Calculated properties

Calculations on Mg1 O2 Zn1 in P3m1 ((0001)-plane biaxial strain: -2%) with PET-OMat-S (machine-learned potential) yield a volume of 12.0 Å³/atom.
With r2SCAN+rVV10, we obtain for Se1 Tl1 in R-3m a density of 7.57 g/cm³, an energy above competing phases of 135 meV/atom, a cohesive energy of 2.76 eV/atom and a states at Fermi level of 0.01 per eV per atom. In experiments on Se1 Tl1 (tetragonal, I4/mcm), the density is 8.15 g/cm³.
Calculations on Bi2 Cd2 Li1 Rb1 in P-3m1 (temperature: 300) with r2SCAN yield a Seebeck coefficient without doping at 300 K on which both models of scattering agree of -57 μV/K.
Calculations on B1 RbF with PBEsol (remark: without LO-TO splitting) yield a top optical phonon of 150 cm-1. As measured, RbF (Fm-3m) has a highest zone-centre phonon of 156 cm⁻¹ (far-infrared reflection).
Calculations on C1 Hf1 Si1 W1 in R3m (uniaxial [1-100] strain of -1%) with WC yield a density of states within about 0.2 eV of the Fermi level of 0.433 states/eV per atom and a mean Fermi velocity of 3.935 10⁵ m/s.
With r2SCAN+U+rVV10, we obtain for Cl6 Cs2 Mn1 Na1 in P4/mmm a largest atomic moment of 3.75 μB, a magnetisation of 0.00 T and a lead of parallel spins over the best other order of -39.4 meV per magnetic atom.
Calculations on delafossite CuInO2 with PBE+SOC yield a computed smallest direct gap of 0.720 eV.
With r2SCAN, we obtain for Mg6 N2 P1 Sb1 in I-42m a density of 3.52 g/cm³, an energy above competing phases of 24 meV/atom and a cohesive energy of 3.38 eV/atom.
With WC, we obtain for Al1 B1 N1 P1 in P3m1 a volume of 11.5 Å³/atom.
Calculations on Co1 F3 He1 in P4/mbm with r2SCAN+U yield an energy of formation of -1.68 eV/atom.
With r2SCAN, we obtain for Au4 Ba1 Sb2 in R-3m a computed band gap of 0.00 eV.
Calculations on C1 Nb1 W1 in Pmn21 with PET-OMAD-S (machine-learned potential) yield a lowest optical phonon at the zone centre (negative if imaginary) of 117.0 cm⁻¹.
With VASP (PBEsol with hybrid band edges), we obtain for GaSe containing 10^16.55 Mg atoms/cm³, grown at 550 °C and anion richness 1 (0 = anion-poor, 1 = anion-rich) a log10 of the holes per cm³ of 15.21.
With r2SCAN, we obtain for TaNiIr2 in Pmma a density of 18.53 g/cm³, a cohesive energy of 7.30 eV/atom and a states at Fermi level of 0.48 per eV per atom.
Calculations on Ge1 Mg2 Ru1 in P63/mmc with a learned potential, harmonic, on a structure that the potential relaxed and DFT didn't yield a lowest optical phonon at Γ (negative if imaginary) by a learned potential of 87 cm⁻¹, a highest phonon at Γ without the LO shift by a learned potential of 302 cm⁻¹, a lowest phonon among the waves that double the cell (negative if imaginary) by a learned potential of 50 cm⁻¹ and a top of the phonon spectrum by a learned potential of 315 cm⁻¹.
With PBE, we obtain for Be6 N8 Si3 in P-4m2 a computed least direct gap of 3.27 eV.
With r2SCAN+rVV10, we obtain for Cd1 Hg2 Te4 Tl2 in Cc a net moment of 0.00 μB/atom.
Calculations on Hf2NbCN2 in P-3m1 with PBEsol yield a resistivity times mean free path, ρλ (in the basal plane) of 8.009 10⁻¹⁶ Ω m², a resistivity times mean free path, ρλ (along c) of 13.18 10⁻¹⁶ Ω m², a Poisson's ratio (Hill average) of 0.234, a longitudinal speed of sound in a polycrystal of 6.698 km/s, a transverse speed of sound in a polycrystal of 3.949 km/s and an elastic Debye temperature of 579.4 K.
Calculations on Mo1 N1 P1 in P3m1 with r2SCAN yield a density of 6.36 g/cm³ and an energy above competing phases of 6 meV/atom.
Calculations on Ge1 Mg1 N2 in P3m1 ((0001)-plane biaxial strain: -0.5%) with HSE03 yield a computed smallest direct gap of 1.063 eV. Measurements on Ge1 Mg1 N2 (Pna21) find a band gap of 4.28 eV (film, optical transmittance).
Calculations on Ti4CN3 in P4/mmm with PBEsol yield an energy of formation of -1.69 eV/atom.
With r2SCAN+rVV10, we obtain for Cd2 F6 Hg1 in Immm a density of 7.49 g/cm³, an energy above competing phases of 2 meV/atom and a cohesive energy of 3.17 eV/atom.
Calculations on Au1 Cs1 in Pm-3m ((110)-plane biaxial strain: -2.4%) with WC (remark: doubtful) yield a mean electron mass of 0.20 m_e.
With r2SCAN+rVV10, we obtain for CsKSnI in F-43m an energy of formation of -0.99 eV/atom.